First-principles data

According to r²SCAN, CrCoNiRh [Pmmm] has a Cr magnetic moment of 2.77 μB, a Co magnetic moment of -1.92 μB, a Ni magnetic moment of -0.46 μB and a Rh magnetic moment of -0.48 μB.
According to r²SCAN, YNi5 [P6/mmm] has an Y magnetic moment of -0.07 μB.
According to r²SCAN, Co2NiRh [I-4m2] has a Ni magnetic moment of 0.81 μB and a Rh magnetic moment of 0.93 μB.
At the r²SCAN level, Sc8CoNi2 [C2/m] shows a Co magnetic moment of -1.08 μB.
According to r²SCAN+U, KCeIn2Br6 [R3] has a Ce magnetic moment of 1.01 μB.
At the r²SCAN level, TiVMo [P3m1] shows a Ti magnetic moment of -0.10 μB, a V magnetic moment of 0.65 μB and a Mo magnetic moment of -0.18 μB.
At the r²SCAN level, La2CoRu3 [R-3m] shows a La magnetic moment of -0.04 μB, a Co magnetic moment of 1.69 μB and a Ru magnetic moment of -0.19 μB.
At the r²SCAN level, Fe4PdPt3 [Pmmm] shows a Pd magnetic moment of 0.38 μB.
At the r²SCAN level, ordered EuGe0.75Si0.25 [Pmm2] shows a Si magnetic moment of -0.05 μB.
According to r²SCAN+U, Cs2InNpBr6 [Pmmn] has a Np magnetic moment of 3.76 μB.
At the r²SCAN level, PaTaMn2H6 [R-3m] shows a Pa magnetic moment of 0.46 μB, a Ta magnetic moment of 0.07 μB and a Mn magnetic moment of -0.36 μB.
According to r²SCAN+U+rVV10, MnPuCl5 [C2/c] has a Mn magnetic moment of 4.35 μB and a Pu magnetic moment of 4.73 μB.
At the r²SCAN+U level, CuNiPtO4 [Imma] shows a Cu magnetic moment of -0.47 μB, a Ni magnetic moment of 1.57 μB and a Pt magnetic moment of -0.04 μB.
According to r²SCAN+U, AgMoF6 [P-1] has a Mo magnetic moment of 0.54 μB.
According to r²SCAN, Fe6CoPt12 [R-3] has a Fe magnetic moment of 3.38 μB and a Co magnetic moment of 2.27 μB.
At the r²SCAN level, CoIrS4 [P21/c] shows a Co magnetic moment of 1.68 μB and an Ir magnetic moment of 0.07 μB.
According to r²SCAN, FeNiPt4 [Cmmm] has a Fe magnetic moment of 3.46 μB and a Ni magnetic moment of 1.04 μB.
When Sr2CuWO6 (I4/m) is measured, the ordered moment is 0.57 μB (for Cu, 3 K, high-flux neutron powder diffraction). At the r²SCAN level, Sr2CuWO6 [I4/mmm] shows a Cu magnetic moment of 0.72 μB.
At the r²SCAN level, Ba3SrRhO6 [R-3c] shows a Rh magnetic moment of 0.53 μB.
According to r²SCAN, ScHf2Si2 [P4/mbm] has a Sc magnetic moment of 0.16 μB and a Hf magnetic moment of 0.09 μB.
At the r²SCAN level, V4NiRu5 [P4/mmm] shows a Ni magnetic moment of -0.48 μB.
At the r²SCAN level, Co3RhPd [Cmcm] shows a Rh magnetic moment of 0.89 μB and a Pd magnetic moment of 0.30 μB.
According to r²SCAN, Cs2BaZn3F12 [R-3m] has a Zn magnetic moment of 0.22 μB.
According to r²SCAN, Ba2GaSi [Amm2] has a Ga magnetic moment of 0.08 μB.
According to r²SCAN+U, Rb2NaMnF6 [I4/mmm] has a Mn magnetic moment of 3.30 μB.
According to r²SCAN, Y2Ti2Fe15 [R-3m] has an Y magnetic moment of -0.40 μB and a Ti magnetic moment of -1.19 μB.
According to r²SCAN+rVV10, K2HgPaI6 [R3] has a Pa magnetic moment of 1.04 μB.
According to r²SCAN, Sr2Eu(PO4)2 [R-3m] has a Eu magnetic moment of 6.82 μB.
According to r²SCAN+rVV10, C8H7EuO9S [P-1] has a Eu magnetic moment of 6.00 μB.
At the r²SCAN+rVV10 level, RbNpSnTe3 [P2_1/m] shows a Np magnetic moment of 3.83 μB.
According to r²SCAN, Co5Ni2Ga [Amm2] has a Ga magnetic moment of -0.05 μB.
According to r²SCAN, Gd5Si3 [P63/mcm] has a Si magnetic moment of -0.18 μB.